rhombohedral B4C (space group R-3m) / BEEF-vdW / mean atomic volume: 7.4 A^3/atom
Ta2O5 (space group Cmmm), -1% biaxial strain in the (001) plane / r2SCAN / mean atomic volume: 13.5 A^3/atom; vs measured: unstrained Ta2O5 (Pmmm): volume = 12.73 Å³/atom (diffraction)
Ti2AuO (space group P63/mmc) / r2SCAN / mean atomic volume: 13.5 A^3/atom
InCuSb (space group F-43m, No. 216) / PET-OMat-S (machine-learned potential) / mean atomic volume: 22.9 A^3/atom
Hf4SnPbAs6 (space group I-42m, No. 121) / rev-vdW-DF2 / mean atomic volume: 21.0 A^3/atom
Sc4Ni2Pt (space group R-3m, No. 166) / r2SCAN / mean atomic volume: 18.0 A^3/atom
Cs2CuF5 (space group P4/mmm, No. 123) / r2SCAN / mean atomic volume: 21.2 A^3/atom
Y2AlS (space group Cmcm, No. 63) / r2SCAN / mean atomic volume: 23.1 A^3/atom
Ti3Cu2 (space group I4/mmm) / optPBE-vdW / mean atomic volume: 15.1 A^3/atom
C18H12F4 (space group P-1), +2% uniaxial strain along [010] / rVV10 / mean atomic volume: 9.9 A^3/atom; vs measured: unstrained C18H12F4 (P-1): volume = 10.41 Å³/atom (183 K, diffraction)
W2IrPt (space group Pmmm, No. 47) / r2SCAN+SOC / mean atomic volume: 15.1 A^3/atom
Ti3NbSe8 (space group R-3m) / r2SCAN+rVV10 / mean atomic volume: 22.6 A^3/atom
Pd2Cu3 (space group C2/m) / r2SCAN / mean atomic volume: 12.9 A^3/atom
NaAlH4 (space group Cmcm) / PBEsol / mean atomic volume: 12.8 A^3/atom; vs measured: NaAlH4 (I41/a): volume = 11.92 Å³/atom (diffraction)
Ba3Ag2Zn4 (space group C2/m, No. 12) / r2SCAN / mean atomic volume: 28.7 A^3/atom
Cs2MoCl5 (space group P4/mmm, No. 123) / HSE06 (remark: not the ground state) / mean atomic volume: 36.0 A^3/atom